Calculated properties

## Ni5Al3 (space group No. 65)
PET-OMat-S (machine-learned potential) results
formation energy: -0.57 eV/atom

## YPdIn (space group No. 189)
HSE06 results
formation energy: -1.00 eV/atom

## ordered InSb0.25As0.75 (space group No. 215), (100) surface, a half-occupied layer of SbAs termination above 2 In
r2SCAN+rVV10 results
tensile surface stress averaged over directions: 1.0 N/m

## Mn3Sn2Ge (space group No. 191)
GGA-PBEsol results
mean spin polarisation of a current that phonons alone scatter: 74 %
largest spin polarisation along any direction of a current that phonons alone scatter: 97 %
size of the mean spin polarisation of a current that phonons alone scatter: 74 %
phonon-limited resistivity at 300 K along the best direction: 4.76 μΩ cm

## TlCr2PaO8 (space group No. 12)
r²SCAN results
effective density of valence states at 300 K: 2e+20 per cm³
distance to the next valence band of its spin: 0.09 eV
distance to the valence top of the other spin: 2.30 eV

## ordered LiGa0.5Al0.5Se2 (space group No. 82), at 600 K
r²SCAN results
lattice thermal conductivity (a): 3.9 W/(m K)
lattice thermal conductivity (b): 3.9 W/(m K)
lattice thermal conductivity (c): 5.5 W/(m K)

## xenotime-type LuAsO4
HSE06 results
electronic permittivity: 3.27
refractive index: 1.81
birefringence: 0.116
reflectance below the gap: 0.083
electronic polarisability: 7.76 Å³ per formula unit

## Pd2Si (0001) covered by Au (111)
r2SCAN+rVV10 results
spacing: 2.02 Å

## Fe2CoAl4 (space group No. 139), double counting: fixed, bands: r2scan, kelvin: 600
r2SCAN+DMFT at 600 K with a fixed double counting, paramagnetic results
paramagnet's gap by DMFT: 0.0 eV
mass enhancement by DMFT: 1.30
electronic heat capacity coefficient γ by DMFT, per formula unit: 7.7 mJ/(mol K²)
paramagnet's largest lasting local moment along one axis by DMFT: 0.20 μB
largest instantaneous local moment along one axis by DMFT: 1.54 μB

## Sc3CoC4 (space group No. 71), (001) surface
r²SCAN results
surface energy: 1.96 J/m2

## CsDyCdSe3 (space group No. 63)
r2SCAN+rVV10 results
rms displacement at 298 K (Cs, a): 0.142 Å
rms displacement at 298 K (Cs, b): 0.131 Å
rms displacement at 298 K (Cs, c): 0.184 Å
rms displacement at 298 K (Dy, a): 0.091 Å
rms displacement at 298 K (Dy, b): 0.123 Å
rms displacement at 298 K (Dy, c): 0.094 Å

## SrIr2In9 (space group P6/mmm)
r²SCAN results
elastic constant (C11): 124 GPa
elastic constant (C12): 72.9 GPa
elastic constant (C13): 36.7 GPa
elastic constant (C33): 94.4 GPa
elastic constant (C44): 33.9 GPa

## Gd(SH)2Cl (space group No. 11)
r2SCAN+rVV10 results
band centre from the valence band top (filled shells, S 3p): -2.52 eV
electrons per atom (filled shells, Cl 3p): 5.4
band centre from the valence band top (filled shells, Cl 3p): -3.11 eV

## CsHgHF6 (space group No. 8)
r²SCAN results
mean Bader charge (Cs): 0.96 e
mean Bader charge (Hg): 1.91 e
mean Bader charge (H): 0.74 e
mean Bader charge (F): -0.60 e

## Th2O(AsO3)(AsO4) (space group No. 8)
r²SCAN results
electron density of states mass: 6.2 m_e
effective density of conduction states at 300 K: 3.8e+20 per cm³
distance to the next conduction band: 0.42 eV
hole mass: 3.6 m_e
hole density of states mass: 10 m_e
effective density of valence states at 300 K: 8.5e+20 per cm³

## LaZr2Ni9 (space group No. 166)
r²SCAN results
theoretical band gap: 0.00 eV

## FeGa3 (111) [P42/mnm]/MoSe2 (0001) [P63/mmc] stack
r2SCAN+rVV10 results
work of separation: 0.612 J/m²
shortest distance across: 2.52 Å
interface dipole: -0.184 eV

## amorphous Ca0.7Ta0.3O1.45 on GaN
r2SCAN with hybrid band edges results
remark: a learned potential made the glass; this method failed a lab check: barrier for electrons
electron barrier: 1.641 eV

## Ba5V3O12Cl apatite
r²SCAN results
volume: 17.9 Å³/atom
lab value: volume = 17.83 Å³/atom (298 K, diffraction)

## Zr6Zn7 (space group No. 166)
GGA-PBEsol results
elastic constant C33: 197.3 GPa
elastic constant C44: 56.39 GPa
Poisson's ratio (Hill average): 0.279
longitudinal speed of sound in a polycrystal: 5.055 km/s
transverse speed of sound in a polycrystal: 2.800 km/s
elastic Debye temperature: 360.0 K

## Mg2ZrCo9 (space group No. 166)
r²SCAN results
mean Bader basin volume (Mg): 5.5 Å³
mean Bader basin volume (Zr): 14.0 Å³
mean Bader basin volume (Co): 14.6 Å³

## LaYAu2Si2 (space group P-3m1)
r²SCAN results
mean Bader basin volume (La): 22.1 Å³
mean Bader basin volume (Y): 15.2 Å³
mean Bader basin volume (Au): 26.8 Å³
mean Bader basin volume (Si): 20.4 Å³

## PtAuAl4 (space group No. 123)
r²SCAN results
wavelength (dip in reflectance): 430 nm
reflectance (dip in reflectance): 11 %

## mullite-type Bi2Fe4O9
r2SCAN+U results
mean phonon frequency (Bi): 106 cm-1
mean phonon frequency (Fe): 263 cm-1
mean phonon frequency (O): 412 cm-1